DFT results

| formula | space group | system | experimental value | method | remark | result |
|---|---|---|---|---|---|---|
| Y₂Cl₃ | C2/m | - | - | HSE06 + spin-orbit coupling | - | ni at 600 K 6e+15 cm^-3; ni at 900 K 5.5e+17 cm^-3 |
| CaLaRh2Al | Imm2 | - | - | DFT-r2SCAN | - | plasma energy 3.46 eV; Fermi velocity vF (rms) 4.40 ×10⁵ m/s; λ × ρ0 19.8 ×10⁻¹⁶ Ω m²; minimum unscreened plasma frequency 2.51 eV; maximum plasma frequency 4.53 eV; best-axis ρλ 12.1 ×10⁻¹⁶ Ω m² |
| TiTaPd₂ | P4/mmm | - | - | DFT-r2SCAN | - | principal EFG component Vzz at the Ti site 0.31 ×10²¹ V/m²; EFG asymmetry parameter η at the Ti site 0.00; abs(CQ) for Ti 1.87 MHz; position of the highest-frequency peak in the titanium NQR spectrum 0.402 MHz; principal EFG component Vzz at the Ta site 1.65 ×10²¹ V/m²; EFG asymmetry parameter η at the Ta site 0.00 |
| Sr₃Sn₅S₁₂ | Ia-3d | neutral vacancy on the Sn sublattice, site 16a at 0 0 0, Sn-rich | - | r2SCAN+rVV10 | - | formation energy E_f 1.81 eV |
| PtSnO₄ | I4₁md | - | - | DFT-r2SCAN | - | average ħω_LO 52 meV |
| hübnerite (MnWO₄) | - | - | bulk modulus = 131 GPa (single crystal, high-pressure single-crystal diffraction of Macavei and Schulz) | BEEF-vdW | - | bulk modulus 114 GPa |
| MgInAlTe4 | I-4 | Mg vacancy | - | DFT-HSE06 | further charges may be stable | (-1/-2) charge transition level above the VBM 0.98 eV; (-1/-2) charge transition level below the CBM 1.20 eV |
| LaCuSe₂ | P2₁/c | - | - | r2SCAN+rVV10 | - | conduction-band density-of-states effective mass 0.30 m_0; conduction band effective density of states Nc at 300 K 4.2e+18 cm^-3; spacing of the two lowest CBs 1.22 eV; effective mass of holes 0.57 m_0; effective hole mass for density of states calculations 1.3 m_0; effective density of states at the valence band edge at 300 K 3.6e+19 cm^-3 |